Simulation summary

Q: What does DFT-r2SCAN give for copper titanium fluoride (CuTiF6) (P-1)?
A: The maximum phonon wavenumber is 746 cm-1, the highest zone-center longitudinal optical phonon frequency is 746 cm-1, the DOS-weighted average phonon frequency ωav is 292 cm-1, the Debye temperature from the mean phonon frequency is 561 K, the width of the largest phonon bandgap is 11 cm-1 and the zero-point vibrational energy (ZPVE) is 54.4 meV/atom.

Task: estimate the DFT-r2SCAN result for Pb2Cu7(AsO4)6 (P-1).
Answer: E_above_hull 0.0 meV/atom, cohesive energy 4.20 eV/atom, D_calc 5.77 g cm⁻³ and formation energy per atom including spin-orbit coupling -1.152 eV/atom

Q: What does DFT-r2SCAN give for BaPt2InSn (P21/m)?
A: The N(EF) is 0.57 per eV per atom.

Q: What does DFT-r2SCAN give for OsSbTe (P2_1/c) (for T = 300 K)?
A: The 50% thermal conductivity accumulation frequency at 100 nm grain size is 87 cm-1 and the 90% thermal conductivity accumulation frequency at 100 nm grain size is 147 cm-1.

Q: What does DFT-PBEsol give for vanadium nitride (VN) (R-3m)?
A: The net magnetic moment μ is 0.00 Bohr magnetons per atom.

Q: What does r2SCAN+rVV10 give for SmInS3 (Pnma)?
A: The formation energy is -1.56 eV/atom.

Q: What does DFT-r2SCAN give for BaSb2O6 (P4/mmm) ((001)-plane biaxial strain: -1%)?
A: The lattice strain Δd/d0 of the (001) planes is 0.698 %.

Q: What does DFT-r2SCAN give for ErCrB4 (Pbam)?
A: The principal component of the electric field gradient at the chromium site is 2.29 ×10²¹ V/m², the Cr quadrupolar asymmetry parameter ηQ is 0.64, the absolute value of the nuclear quadrupole coupling constant of chromium is 8.32 MHz and the Cr NQR frequency ν_NQR (highest line) is 4.43 MHz.

Experimentally, Li2CdGeS4 (Pmn21) has a band gap of 3.15 eV.
Task: estimate the DFT-HSE06 result for Li2CdGeS4 (Pmn21).
Answer: computed band gap Eg 3.47 eV

Task: estimate the DFT-r2SCAN result for Sr2Ag3Au (Cm).
Answer: closest Ag–Ag contact distance 2.78 Å, Ag–Au nearest-neighbor distance 2.81 Å, Sr–Au nearest-neighbor distance 3.29 Å and Sr–Ag nearest-neighbor distance 3.30 Å

Q: What does r2SCAN+rVV10 give for Si4BC4P (R3m) (temperature: 300, grain: 20)?
A: The lattice thermal conductivity along the c axis at 300 K (BTE, r2SCAN) is 309.83 W m⁻¹ K⁻¹.

Task: estimate the DFT-r2SCAN result for the Ba-Cu-Ga compound Ba8CuGa2 (C2/m).
Answer: N(EF) 0.63 per eV per atom

Task: estimate the r2SCAN+rVV10 result for silver magnesium tin selenide (AgMgSnSe4) (Imma).
Answer: formation energy -0.55 eV/atom

Q: What does DFT-PBEsol give for CaAl2C2 (P-3m1) (at 2 GPa)?
A: The minimum optical phonon frequency ω_min at the Γ point (imaginary modes negative) is 208.1 cm-1, the mean phonon thermal conductivity κph at a temperature of 300 K is 29.63 W m⁻¹ K⁻¹, the phonon thermal conductivity κph in the plane normal to c at 300 K is 34.34 W m⁻¹ K⁻¹, the lattice thermal conductivity parallel to c (300 K) is 20.20 W m⁻¹ K⁻¹ and the orientation-averaged phonon thermal conductivity at 300 K for isotopically pure material is 30.44 W m⁻¹ K⁻¹.

Task: estimate the r2SCAN+rVV10 result for Ba2InAsTe5 (Cmc2_1).
Answer: cell volume per atom 35.2 Å³/atom

Q: What does r2SCAN+rVV10 with HSE06 band edges give for As replacing S (AsS) in rhombohedral BS (remark: further charges may be stable)?
A: The number of unpaired electrons in the 0 charge state is 1 and the number of unpaired electrons in the -1 charge state is 0.00.